tetragonal Sc3OsRuAu (space group I4/mmm) was studied in r²SCAN+SOC, where its D(E) averaged from about 0.4 eV below to about 0.4 eV above E_F equals 0.399 states/eV per atom and its excess enthalpy over a mechanical mixture of P4/mmm Sc3Ru2Au and P4/mmm Sc3Os2Au equals -2.274 meV per atom.

orthorhombic CaSn4Te5 (space group Imm2) (temperature: 600, bands: hse06, carriers: holes, doping: 19) was studied in strained cells' levels (r²SCAN, without spin-orbit coupling), where its hole deformation potential equals 3.7 eV.

trigonal bismuth monotelluride (space group P-3m1) (T = 300 K) was studied in r²SCAN+rVV10, where its median v_g of heat-carrying phonons along the direction of lowest κ equals 0.68 km/s and its median phonon lifetime (heat-carrying modes, minimum-κ direction) equals 36 ps.

In experiments on unstrained TaFeSb (F-43m), the thermal conductivity is 8.8 W/(m K) (polycrystal, 295 K, laser flash). Within r2SCAN, half-Heusler TaFeSb (ε_biax = +2.4% in the (111) plane) is found to have a lowest zone-centre optic mode frequency (negative when imaginary) of 169.2 cm^-1, a mean κ_lat (T = 300 K) of 23.84 W/m-K, a basal-plane (⊥ c) lattice thermal conductivity at T = 300 K of 23.52 W/m-K, a lattice thermal conductivity κ_L along c at 300 K of 24.48 W/m-K and a lattice thermal conductivity (κ_xx + κ_yy + κ_zz)/3 at 300 K with one isotope per element of 24.05 W/m-K.

tetragonal AgCu2InF8 (space group I-4) was studied in r2SCAN, where its E_f equals -1.97 eV atom⁻¹.

tetragonal SrCa2AuN (space group P4/mmm) was studied in r2SCAN, where its unscreened plasma energy of the conduction electrons equals 3.34 eV, its energy of the lowest-lying plasmon equals 6.42 eV, its solar absorptivity of the opaque material equals 55 %, its visible light transmittance of a 10 nm film equals 73 %, its hyperbolic spectral bandwidth Δ(ħω) equals 0.00 eV and its average imaginary part of the interband relative permittivity (800–2500 nm) equals 13.

Gd_{Ag} in trigonal BaAg2S2 (space group P-3m1) (optimal growth conditions for forming the defect) was studied in r²SCAN with HSE06 band edges (remark: further charges may be stable), where its E_f(q = 0, E_F = E_VBM) equals 3.78 eV.

clinosafflorite (cobalt diarsenide) was studied in HSE06+SOC, where its Seebeck coefficient S of the undoped material in its most conductive direction at 300 K equals 64 uV/K, its Seebeck coefficient S of the undoped material in its most conductive direction at 600 K equals 41 uV/K, its Seebeck coefficient S of the undoped material in its most conductive direction at 900 K equals -22 uV/K, its Seebeck coefficient α without doping (second most conductive axis, T = 300 K) equals -3 uV/K, its Seebeck coefficient α without doping (second most conductive axis, T = 600 K) equals -57 uV/K and its Seebeck coefficient α without doping (second most conductive axis, T = 900 K) equals 22 uV/K.

Within PBEsol, KHf2PbO6 (space group C2/c) (on the lattice of KTi2PbO6) is found to have a calculated bandgap of 0.00 eV.

Within PBE0, N on O's site next to N on O's site in θ-Al2O3 (space group C2/m) is found to have a trap level E_t − E_v (+3/+2) of 1.41 eV, a trap level E_t − E_v (+2/0) of 1.94 eV and a trap level E_t − E_v (0/−2) of 4.35 eV.

Within r²SCAN+rVV10, rock-salt NaI(110) on monoclinic Cu2GeSe3(010) is found to have a work of separation of 0.277 J m⁻², a minimum distance across the interface d_min of 2.73 Å and a potential step due to the interface dipole of -0.505 eV.

N vacancy hopping in orthorhombic InAlN2 (space group Pna21) (ion charge: -3, path: the easiest that leads in all three directions) was studied in r²SCAN on a learned potential's paths, where its 3D migration barrier equals 2.01 eV.

Within r2SCAN, triclinic Sc3CrMn8 (space group P1) is found to have a density of states at the Fermi level of 0.69 per eV per atom.

cubic ZrTaCr4 (space group F-43m) was studied in r2SCAN, where its closest Cr–Cr contact distance equals 2.47 Å, its Ta–Cr nearest-neighbor distance equals 2.90 Å and its Zr–Cr nearest-neighbor distance equals 2.90 Å.

Within r²SCAN+rVV10, Sr2Sn2N (space group P21/m) is found to have an elastic constant C44 of 26.0 GPa, an elastic constant C55 of 15.4 GPa, an elastic constant C66 of 19.1 GPa, an elastic constant C25 of 3.4 GPa and an elastic constant C35 of -1.7 GPa.

rhombohedral La2MgNiO6 (space group R-3) was studied in r²SCAN+U, where its E_hull equals 0.0 meV per atom and its ρ equals 6.65 g cm⁻³.

ZrS2 (space group P63mc) was studied in r²SCAN+rVV10 and r²SCAN (remark: signs depend on the cell's orientation), where its piezoelectric matrix element e15 (stress-charge form) equals -0.06 C/m², its piezoelectric matrix element e31 (stress-charge form) equals 0.04 C/m² and its piezoelectric matrix element e33 (stress-charge form) equals 0.01 C/m².

rhombohedral ZnHOF (space group R3m) (initial symmetry: Cm (No. 8)) was studied in PBEsol, where its calculated minimum direct band gap equals 2.948 eV.

Within r2SCAN, tetragonal FeRu4Ga3 (space group P4/mmm) is found to have an electric field gradient V_zz at Fe of 1.18 ×10²¹ V/m² and a (V_xx − V_yy)/V_zz at the Fe site of 0.54.

Within r²SCAN+rVV10, 4H SiC(11-20) on trigonal SiO2(10-10) is found to have a work of separation of 3.15 J m⁻², a minimum distance across the interface d_min of 1.64 Å and a potential step due to the interface dipole of 0.41 eV.

Within r²SCAN+SOC, tetragonal Rb2TlVSe4 (space group I-42m) is found to have an energy separation of the spin-split valence bands of 12 meV, a k-linear spin-splitting coefficient of the valence band of 0.10 eV Å and a conduction-electron spin splitting of 0.00 meV.

Within SevenNet-0 (machine-learned potential), cubic V3P (space group Pm-3n) is found to have a lowest zone-centre optic mode frequency (negative when imaginary) of 138.6 cm^-1.

monoclinic Co7Ge3 (space group C2/m) was studied in r²SCAN+SOC, where its spin-only magnetisation equals 1.01 T.

Experiment gives LiH4PCO3 (P21/c) a volume of 9.95 Å³/atom (85 K, diffraction). monoclinic LiH4PCO3 (space group P21/c) was studied in r²SCAN+D3(BJ)-ATM, where its average volume per atom equals 9.7 Å3/atom.

Within r2SCAN, Ti2Ag (space group I4/mmm) (at 600 K) is found to have a third- to second-order force ratio F_3/F_2 in percent at classical thermal displacements of 19, a four-phonon scattering as a percentage of all scattering of heat-carrying phonons of 14 and a percentage contribution of tunneling to thermal conductivity of 3.

Ba2TlSbO6 (space group I4/m) was studied in r2SCAN, where its lowest zone-centre optic mode frequency (negative when imaginary) equals 34.23 cm^-1.

Te substituting for S (site 2 of 3) in monoclinic Ga2S3 (space group Cc) (1 in 18) was studied in HSE06 (remark: doubtful: it includes the strain energy of another functional's geometry), where its substitutional energy equals 0.95 eV.

Within r²SCAN+DMFT at 600 K with a fixed double counting, paramagnetic, orthorhombic Y12Co5Bi (space group Immm) is found to have a paramagnetic DMFT band gap of 0.0 eV, a DMFT mass enhancement of 1.14, a DMFT Sommerfeld coefficient C_el/T per formula unit of 44.0 mJ/(mol K²), a maximum instantaneous local moment along a single axis (DMFT) of 1.46 Bohr magnetons and a DMFT persistent local moment of 0.27 Bohr magnetons.

Co3Ta2Se8 (space group Pbam) was studied in r2SCAN, where its magnetization M equals 0.23 Bohr magnetons per atom.

tetragonal copper selenophosphate (space group I-42m) was studied in r2SCAN, where its vibrational free energy at 50 K equals 29 meV per atom, its vibrational free energy at 100 K equals 24 meV per atom, its vibrational free energy at 200 K equals 3 meV per atom, its vibrational free energy at 298 K equals -29 meV per atom, its vibrational free energy at 600 K equals -171 meV per atom and its vibrational free energy at 1000 K equals -419 meV per atom.

tetragonal Co2GaAl (space group P4/mmm) was studied in r2SCAN (remark: without LO-TO splitting), where its top zone-centre optical mode equals 378 cm^-1.

Experiment gives unstrained MgGeO3 (C2/c) a volume of 10.88 Å³/atom (293 K, diffraction). CaIrO3-type magnesium metagermanate (ε_biax = -1% in the (001) plane) was studied in PBEsol, where its average volume per atom equals 9.1 Å3/atom.